Within PET-OMAD-S (machine-learned potential), Ru [Fm-3m] is found to have a linear CTE α<sub>avg</sub> (300 K) of 7.327 ×10⁻⁶ K⁻¹, an overall Grueneisen parameter (T = 300 K) of 2.462, a constant-pressure heat capacity at 300 K of 23.88 J/(mol K) and an absolute entropy at 298.15 K of 30.31 J/(mol K). As measured, Ru (P63/mmc) has a linear thermal expansion coefficient of 6.4 10⁻⁶/K (polycrystal, 298 K, CRC Handbook value). As measured, Ru (hcp, P63/mmc) has a standard entropy of 28.9 J/(mol K) (298 K). As measured, Ru (hexagonal, P63/mmc) has a heat capacity of 24.1 J/(mol K) (298 K). Within r2SCAN, RbKCuF<sub>4</sub> [Cmcm] is found to have an energy above the ground-state hull of 23 meV per atom, an atomization energy per atom of 3.82 eV atom⁻¹, a density of states at the Fermi energy of 0.12 per eV per atom, an unenhanced Sommerfeld coefficient γ of 2.03 mJ/(mol K²) and a volumetric mass density of 3.91 g cm⁻³. Within r2SCAN, CaMg<sub>2</sub>Au<sub>4</sub> [Immm] is found to have an energy above the ground-state hull of 50 meV per atom, an atomization energy per atom of 3.37 eV atom⁻¹, a density of states at the Fermi energy of 0.29 per eV per atom, an unenhanced Sommerfeld coefficient γ of 4.76 mJ/(mol K²), a volumetric mass density of 10.2 g cm⁻³ and a SOC-corrected formation energy of -0.628 eV atom⁻¹. Within r2SCAN+rVV10, a-La<sub>0.4</sub>Ti<sub>0.32</sub>Ta<sub>0.28</sub>O<sub>x</sub> (remark: a learned potential made the glass) is found to have a vibrational entropy at 300 K of 2.57 k_B per atom and a zero-point energy per atom of 65.8 meV per atom. Within PBEsol+DMFT, Zr<sub>3</sub>RhFe<sub>2</sub>Al<sub>3</sub> [P-62m] is found to have a γ of 18.468 mJ/(mol K²). Within r2SCAN+rVV10, La3GeS2 [P-3m1] is found to have an energy above the ground-state hull of 57 meV per atom, an atomization energy per atom of 5.78 eV atom⁻¹, a density of states at the Fermi energy of 0.40 per eV per atom, an unenhanced Sommerfeld coefficient γ of 5.64 mJ/(mol K²) and a volumetric mass density of 5.62 g cm⁻³. Y<sub>2</sub>CoIr<sub>3</sub>Ge<sub>4</sub> [P-4m2] was studied in r2SCAN, where its energy above the ground-state hull equals 53 meV per atom, its atomization energy per atom equals 5.71 eV atom⁻¹, its density of states at the Fermi energy equals 0.54 per eV per atom, its unenhanced Sommerfeld coefficient γ equals 12.8 mJ/(mol K²), its volumetric mass density equals 10.54 g cm⁻³ and its SOC-corrected formation energy equals -0.722 eV atom⁻¹. NaV3Cl8 [R-3m] was studied in r2SCAN+U+rVV10, where its energy above the ground-state hull equals 17 meV per atom, its density of states at the Fermi energy equals 0.24 per eV per atom, its unenhanced Sommerfeld coefficient γ equals 6.8 mJ/(mol K²) and its volumetric mass density equals 2.85 g cm⁻³.